{"compound": "Ru₂O₅", "space_group": "C2/c, no. 15", "system": "double counting: following, bands: r2scan, kelvin: 600", "method": "r²SCAN+DMFT at 600 K", "percentage of magnetic-ion-derived states at the poorer edge of the DMFT gap E_g, reported as 0 if E_g is zero or set by a wide band [%]": 0.00}
{"compound": "MoPd₄", "space_group": "R3̄m, no. 166", "method": "optB86b-vdW", "cell volume per atom [Å^3/atom]": 15.0}
{"compound": "BaCa₃Mg", "space_group": "Pm3̄m, no. 221", "method": "DFT (r2SCAN)", "number of 5p electrons per barium atom in filled states": 6.0, "DOS-weighted average of E − E_F over occupied Ba 5p states [eV]": -14.40}
{"compound": "BaAu₄In₃", "space_group": "P4/mmm, no. 123", "method": "DFT (r2SCAN)", "unscreened intraband plasma energy [eV]": 5.11, "minimum unscreened plasma energy over polarizations [eV]": 4.02, "lowest plasmon energy ħω_pl [eV]": 9.64, "plasmonic FOM (−Re ε/Im ε) at 633 nm": 1.1, "fraction of incident sunlight absorbed by an opaque specimen [%]": 27, "visible transmittance T_vis at a film thickness of 10 nm [%]": 25}
{"compound": "Ta₂SnB", "space_group": "P6₃/mmc, no. 194", "method": "DFT (r2SCAN)", "principal component of the electric field gradient at the boron site [×10²¹ V/m²]": 0.03}
{"compound": "LaCoSn₃", "space_group": "Cmmm, no. 65", "method": "DFT (r2SCAN)", "modulus of the cobalt nuclear quadrupole coupling e²Qq/h [MHz]": 31.6, "highest-frequency Co NQR line [MHz]": 6.75}
{"compound": "La₂MgAg₃Sn₄", "space_group": "P4̄m2, no. 115", "method": "DFT (r2SCAN)", "volume-normalised absorption cross-section of a small spherical particle in water over 400–700 nm [μm²/μm³]": 14, "volume-normalised absorption cross-section of a small spherical particle in water over 700–1350 nm [μm²/μm³]": 5.4}
{"compound": "Li₇Sn₂", "space_group": "Cmmm, no. 65", "method": "DFT (r2SCAN)", "Fermi-level DOS including spin-orbit effects [per eV per atom]": 0.14}
{"compound": "BaAg₂SiSeS₃", "space_group": "P1, no. 1", "method": "DFT (r2SCAN)", "electronic contribution to the dielectric constant": 5.81, "ionic dielectric constant": 6.05, "n": 2.41, "optical anisotropy Δn": 0.172, "sub-bandgap reflectance": 0.171, "electronic contribution to the polarizability [Å³ per formula unit]": 28.3}
{"compound": "Y₂Cu₄Zn₅", "space_group": "Immm, no. 71", "method": "DFT (r2SCAN)", "principal component of the electric field gradient at the yttrium site [×10²¹ V/m²]": 5.61, "EFG asymmetry (Y)": 0.18, "principal component of the electric field gradient at the copper site [×10²¹ V/m²]": -2.15, "EFG asymmetry (Cu)": 0.26, "modulus of the copper nuclear quadrupole coupling e²Qq/h [MHz]": 11.4, "highest-frequency Cu NQR line [MHz]": 5.78}
{"compound": "stannite Ag₂CdSnS₄", "system": "S-site N", "method": "r²SCAN+rVV10 with HSE06 band edges", "unpaired-electron count n_unp at a net charge of 0": 1, "unpaired-electron count n_unp at a net charge of -1": 0.00}
{"compound": "Sn₂In₂Te₅", "space_group": "P3m1, no. 156", "system": "P3m1 ordering, 36% unlike pairs", "method": "DFT-LDA", "calculated E_gap [eV]": 0.00}
{"compound": "AgCuZn₂Au₂Si₂Te₈", "space_group": "P4̄, no. 81", "method": "hybrid DFT (HSE06)", "calculated E_gap [eV]": 1.05}
{"compound": "Ga8Al3", "space_group": "C2/m", "method": "DFT (r2SCAN)", "average Bader volume of Ga [Å^3]": 18.1, "average Bader volume of Al [Å^3]": 14.3}
{"compound": "SmMo₂O₇F", "space_group": "P2/c, no. 13", "method": "DFT (r2SCAN)", "effective mass of electrons [m0]": 3.70}
{"compound": "VTe2", "space_group": "C2/m", "method": "r²SCAN+rVV10", "average Bader volume of V [Å^3]": 11.4, "average Bader volume of Te [Å^3]": 33.0}
{"compound": "Ir4Ge5", "space_group": "P-4c2", "method": "DFT (r2SCAN)", "band-gap shift per unit pressure [meV/GPa]": 2.5, "calculated derivative of the band gap with respect to ln V [eV]": -0.48, "calculated derivative of the smallest direct gap with respect to ln V [eV]": -0.12, "inverse volume compressibility [GPa]": 192}
{"compound": "La2Zn2In3", "space_group": "Cmcm", "method": "DFT (r2SCAN)", "number of 5s electrons per indium atom in filled states": 1.2, "DOS-weighted average of E − E_F over occupied In 5s states [eV]": -5.68, "number of 5p electrons per indium atom in filled states": 2.5, "DOS-weighted average of E − E_F over occupied In 5p states [eV]": -1.95}
{"compound": "Hf₅RhSb₂", "space_group": "I4/mcm, no. 140", "method": "DFT (r2SCAN)", "m(Rh) [μ_B]": 0.08}
{"compound": "GdMo16O44", "space_group": "P1", "method": "r²SCAN+U", "effective density of states for holes at T = 300 K [cm^-3]": 1.8e+20, "energy offset ΔE to the next same-spin valence band [eV]": 0.40, "energy separation between the spin-up and spin-down valence-band maxima [eV]": 0.56}
{"compound": "MnAlPaO₅", "space_group": "C2/c, no. 15", "method": "hybrid DFT (HSE06)", "maximum magnitude of the atomic-sphere moment μ(Mn) [μ_B]": 3.93}
{"compound": "Tl₃TaTe₄", "space_group": "I4̄3m, no. 217", "method": "r²SCAN+rVV10", "G-modulus [GPa]": 8, "modulus of elasticity in tension [GPa]": 20}
{"compound": "La5Au2Sn", "space_group": "I4/mcm", "method": "DFT (r2SCAN)", "La 5d PDOS at E_F (states/eV/La atom)": 0.96, "La 4f PDOS at E_F (states/eV/La atom)": 0.11, "Au 5d PDOS at E_F (states/eV/Au atom)": 0.071, "Sn 5s PDOS at E_F (states/eV/Sn atom)": 0.034, "Sn 5p PDOS at E_F (states/eV/Sn atom)": 0.26}
{"compound": "Sr₈CuW₃O₁₈", "space_group": "P1̄, no. 2", "method": "r²SCAN+U", "m(Cu) [μ_B]": 0.71}
{"compound": "Ni(H₂PO₄)₂·2H₂O", "space_group": "P2₁/c, no. 14", "method": "hybrid DFT (HSE06)", "calculated E_gap [eV]": 6.05}
{"compound": "GaAlSe₃", "space_group": "Cc, no. 9", "method": "r²SCAN+rVV10", "G-modulus [GPa]": 24.6, "modulus of elasticity in tension [GPa]": 60.8, "Poisson's ratio": 0.24, "density ρ [g/cm^3]": 4.50, "inverse volume compressibility [GPa]": 38.0, "elastic anisotropy (universal index)": 1.0}
{"compound": "CaMg₂Ag₃", "space_group": "P4/mmm, no. 123", "method": "DFT (r2SCAN)", "resistivity × MFP, worst axis [×10⁻¹⁶ Ω m²]": 13.2}
{"compound": "Au₂SbO₃", "space_group": "P1̄, no. 2", "method": "r²SCAN+rVV10", "remark": "the magnetic order is undecided", "largest site-resolved magnetic moment [μ_B]": 0.30, "saturation magnetic polarisation J_s [T]": 0.01, "modulus of the electron spin polarization P(E_F) [%]": 26, "ferromagnetic stabilization energy relative to the lowest competing magnetic order [meV per magnetic atom]": 0.0}
{"compound": "YAG (Y₃Al₅O₁₂)", "method": "hybrid DFT (HSE06)", "isotropic shear modulus [GPa]": 113, "Young's modulus (isotropic average) [GPa]": 282, "polycrystalline Poisson's ratio ν": 0.247, "single-crystal elastic constant C11 [GPa]": 333, "single-crystal elastic constant C12 [GPa]": 112, "single-crystal elastic constant C13 [GPa]": 112, "observed": "shear modulus = 114 GPa (garnet), Young's modulus = 283.6 GPa (ceramic), Poisson's ratio = 0.25 (single crystal, 295 K, from measured single-crystal elastic constants), C11 = 333 GPa (cubic), C12 = 106.4 GPa (single crystal)"}
{"compound": "RbKPb₂Cl₆", "space_group": "Amm2, no. 38", "method": "r²SCAN with spin–orbit coupling", "spin-orbit-induced spin splitting in the valence band [meV]": 6, "valence-band spin-splitting constant [eV Å]": 0.26, "SOC-induced conduction-band spin splitting [meV]": 140, "k-linear conduction-band spin-splitting coefficient [eV Å]": 1.5}
{"compound": "AgIn₂AsS₂", "space_group": "I4̄m2, no. 119", "system": "In-site Sn", "method": "DD-RSH-CAM", "(0/+) level relative to the valence band maximum [eV]": 0.99, "(0/+) level's depth below the conduction band minimum [eV]": 0.00}
{"compound": "ScZn", "space_group": "Pnma", "method": "DFT (r2SCAN)", "avg. Bader charge (Sc) [e]": 1.39, "avg. Bader charge (Zn) [e]": -1.39}